Computed values

Crystal  Symmetry  Theory  Remark  Result  experiment
NaNdF₄  P3, #143  r2SCAN0  4f levels left out  computed least direct gap 10.98 eV  -
cadmium titanium oxide  R3c, #161  DFT-HSE06  -  computed least direct gap 4.11 eV; computed band gap with spin-orbit coupling 4.10 eV  CdTiO3 (Pnma): band gap 2.8 eV (powder, diffuse reflectance)
orthorhombic Ba2SiO4  Pnma  DFT-HSE06  -  computed least direct gap 6.42 eV  -
C₁₆H₃₆Ag₂N₄O₅  C2, #5  DFT-HSE06  -  computed least direct gap 5.56 eV; computed band gap with spin-orbit coupling 5.36 eV  -
Cd₂AuInTe₄  Pmn2₁, #31  DFT-HSE06  -  computed least direct gap 0.82 eV  -
Ti3NbO8  Cmc21  DFT-HSE06  -  computed least direct gap 1.11 eV  -
Ac₂NpPuN₆  P2₁/c, #14  DFT-HSE06  -  computed least direct gap 1.96 eV  -
Lu(OH)₂Br  Pnma, #62  DFT-HSE06  -  computed least direct gap 5.42 eV; computed band gap with spin-orbit coupling 5.24 eV; computed least direct gap with spin-orbit coupling 5.24 eV  -
GeSeS  P2₁/c, #14  r2SCAN+rVV10  -  computed least direct gap 2.26 eV  -
TiSb₃(PO₄)₆  R3, #146  r2SCAN+U  -  computed least direct gap 0.62 eV; computed band gap with spin-orbit coupling 0.47 eV  -
K₃SbTe₃  P2₁3, #198  DFT-HSE06  -  computed least direct gap 2.40 eV; computed band gap with spin-orbit coupling 2.19 eV  -
Ba₂Zn₃Sb₂O₂  I4/mmm, #139  DFT-HSE06  -  computed least direct gap 0.37 eV; computed band gap with spin-orbit coupling 0.05 eV; computed least direct gap with spin-orbit coupling 0.12 eV  -